{"compound": "B2TeO6", "space_group": "P-3, no. 147", "method": "r²SCAN+rVV10", "net magnetic moment μ [μB/atom]": 0.00}
{"compound": "FeAg3Cl6", "space_group": "R3, no. 146", "method": "r²SCAN+rVV10", "net magnetic moment μ [μB/atom]": 0.00}
{"compound": "CsPbH", "space_group": "P4/nmm", "method": "r2SCAN", "net magnetic moment μ [μB/atom]": 0.00}
{"compound": "PtYAs", "space_group": "P63mc, no. 186", "method": "r2SCAN", "net magnetic moment μ [μB/atom]": 0.00}
{"compound": "Te7O12F4", "space_group": "C2", "method": "r²SCAN+rVV10", "net magnetic moment μ [μB/atom]": 0.00}
{"compound": "RbAlCl4", "space_group": "Pnma", "method": "r2SCAN", "net magnetic moment μ [μB/atom]": 0.00}
{"compound": "yttrium oxide bromide (YOBr)", "space_group": "P4/nmm, no. 129", "method": "r²SCAN+D4", "net magnetic moment μ [μB/atom]": 0.00}
{"compound": "HfMnSb2", "space_group": "P-3m1", "method": "r2SCAN", "net magnetic moment μ [μB/atom]": 1.07}
{"compound": "NaSbTeSe", "space_group": "Pm", "method": "r²SCAN+rVV10", "net magnetic moment μ [μB/atom]": 0.00}
{"compound": "Nb3SBr7", "space_group": "P3m1, no. 156", "method": "r²SCAN+rVV10", "net magnetic moment μ [μB/atom]": 0.00}
{"compound": "GaCoMn2", "space_group": "R-3m, no. 166", "method": "r2SCAN", "net magnetic moment μ [μB/atom]": 0.00, "experiment": "GaCoMn2 (F-43m): saturation moment per atom = 0.5125 μB (polycrystal, 5 K, SQUID VSM magnetisation)"}
{"compound": "D1a Ni4W", "method": "r2SCAN", "net magnetic moment μ [μB/atom]": 0.00}
{"compound": "CsZrO4B", "space_group": "P-62m, no. 189", "method": "r2SCAN", "net magnetic moment μ [μB/atom]": 0.00}
{"compound": "Cs2MgHgF6", "space_group": "R-3m", "method": "HSEsol", "net magnetic moment μ [μB/atom]": 0.00}
{"compound": "CsAgSe", "space_group": "P4/nmm", "method": "HSE06+D3", "net magnetic moment μ [μB/atom]": 0.00}
{"compound": "BaAuP", "space_group": "P-6m2", "method": "r2SCAN", "net magnetic moment μ [μB/atom]": 0.00}